DFT results

Calculations on a Mg-on-Al antisite in AgMg2AlSe4 (I-42m, tetragonal) (growth conditions giving the lowest defect formation energy) with r2SCAN+rVV10 with HSE06 band edges (remark: further charges may be stable) yield a formation energy with Fermi level in mid gap of 0.45 eV.
Calculations on MgZnPb2As4 (I-4, tetragonal) (under uniaxial strain of +2.4% in the [100] direction) with vdW-DF3-opt1 yield a lowest optical phonon at the zone centre (negative if imaginary) of 41.42 cm⁻¹.
With r2SCAN meta-GGA, we obtain for LaNi5Zn7 (Imm2) a volume of 13.9 Å³ per atom.
With HSE06 hybrid DFT, we obtain for MgMo2O4 (Cm, monoclinic) a computed least direct gap of 1.48 eV.
With r2SCANh, we obtain for Mg3In2Se6 (R-3m, rhombohedral) a volume of 25.1 Å³ per atom.
Calculations on BaMg9Zn2 (I41/amd) with r2SCAN meta-GGA yield a computed band gap of 0.00 eV.
With r2SCAN+rVV10, we obtain for Cs2NpPu2S6 (C2/m) a hole mass (along b) of 8.4 m_e and a hole mass (along a) of 18 m_e.
Calculations on the (100) surface of Zr6O11 (Pmm2, orthorhombic) (Zr3O6 termination above Zr3O5, from the bulk band edges) with r2SCAN meta-GGA yield a surface electron affinity of 2.34 eV.
With r2SCAN meta-GGA, we obtain for Y3IrGa5 (P-62m) a computed band gap of 0.00 eV.
Calculations on Y8Te (P-62m) with r2SCAN meta-GGA yield an energy of formation of -0.34 eV per atom.
With r2SCAN meta-GGA, we obtain for strontium germanate (SrGeO3) (P212121, orthorhombic) a volume of 15.0 Å³ per atom. Measurements on SrGeO3 (C2/c) find a volume of 15.91 Å³/atom (293 K, diffraction).
Calculations on CuHg2AlSe4 (I-4, tetragonal) with HSE06 hybrid DFT yield a computed least direct gap of 0.86 eV, a computed band gap with spin-orbit coupling of 0.78 eV, a density of 6.61 g/cm³ and an energy above competing phases of 5 meV/atom.